Simulation summary

| compound | symmetry | theory | Drude plasma frequency [eV] | Fermi velocity v<sub>F</sub> (rms) [×10⁵ m/s] | electrical resistivity times electron MFP [×10⁻¹⁶ Ω m²] | smallest intraband plasma frequency [eV] | Drude plasma energy (maximum over directions) [eV] | resistivity × MFP along the best axis [×10⁻¹⁶ Ω m²] | experiment |
|---|---|---|---|---|---|---|---|---|---|
| Sr<sub>2</sub>Mg<sub>6</sub>Si<sub>3</sub> | P-62m | r2SCAN | 2.35 | 4.10 | 38.7 | 1.71 | 3.28 | 21.1 | - |
| Ca<sub>2</sub>N (dicalcium nitride) | P-3m1 | r2SCAN+rVV10 | 2.87 | 5.42 | 32.3 | 0.94 | 3.45 | 22.3 | Ca2N (R-3m): plasma energy 2.78 eV (Drude-Lorentz fit to reflectivity) |
| Y<sub>2</sub>Pt<sub>9</sub>In | P4/mmm | r2SCAN | 4.09 | 3.76 | 12.6 | 3.73 | 4.25 | 11.6 | - |
| Sr<sub>2</sub>MgNi<sub>4</sub>Ge<sub>3</sub> | P-4m2 | r2SCAN | 4.01 | 4.09 | 13.3 | 3.21 | 4.35 | 11.0 | - |